{"compound": "BaZnTe2O7", "space_group": "Ama2", "system": "at 5 GPa", "method": "DD-r2SCANH", "computed minimum direct band gap [eV]": 4.565}
{"compound": "Zn₃Se₂Te", "space_group": "I4̄m2", "method": "DFT-r2SCAN", "computed minimum direct band gap [eV]": 1.566}
{"compound": "Cd₂HgO₃", "space_group": "Imm2", "system": "(010) surface, 10.8 Å thick layer", "method": "HISS+SOC", "computed minimum direct band gap [eV]": 1.506}
{"compound": "Tl₂SCl₄IBr", "space_group": "I4mm", "system": "constrained to the Cs₂SCl₄IBr lattice", "method": "DFT-r2SCAN", "computed minimum direct band gap [eV]": 1.817}
{"compound": "SnGe₃Si₂N₈", "space_group": "R3m", "method": "revPBE0+SOC", "computed minimum direct band gap [eV]": 4.097}
{"compound": "LiBaBO₃", "space_group": "C2/m", "method": "OFR2", "computed minimum direct band gap [eV]": 4.295}
{"compound": "gallium mononitride (GaN)", "system": "-1.2% uniaxial deformation along [112̄0]", "method": "DFT-r2SCAN", "computed minimum direct band gap [eV]": 2.272, "lab value": "unstrained GaN (hexagonal, P63mc): band gap 3.45 eV"}
{"compound": "ScIn2N3", "space_group": "P-3m1", "system": "-1.5% biaxial strain in the (0001) plane", "method": "PBEsol0", "computed minimum direct band gap [eV]": 2.929}
{"compound": "Hg₃ZnS₃Te", "space_group": "Pm", "method": "DFT-HSE06", "computed minimum direct band gap [eV]": 0.555, "hole effective mass (harmonic mean over directions) [m_e]": 0.177}
{"compound": "InGa₄Al₂Sb₇", "space_group": "R3m", "method": "DFT-HSE06", "computed minimum direct band gap [eV]": 0.628}
{"compound": "tetragonal lanthanum orthoniobate", "system": "(101) surface, 14.6 Å thick layer", "method": "DFT-PBEsol", "computed minimum direct band gap [eV]": 4.119, "lab value": "bulk LaNbO4 (monoclinic fergusonite, C2/c): band gap 4.35 eV (powder, UV-vis diffuse reflectance)"}
{"compound": "Fr5Br2I3", "space_group": "C2/m", "system": "(110) surface, 5.1 Å film", "method": "DFT-HSE06", "computed minimum direct band gap [eV]": 4.172}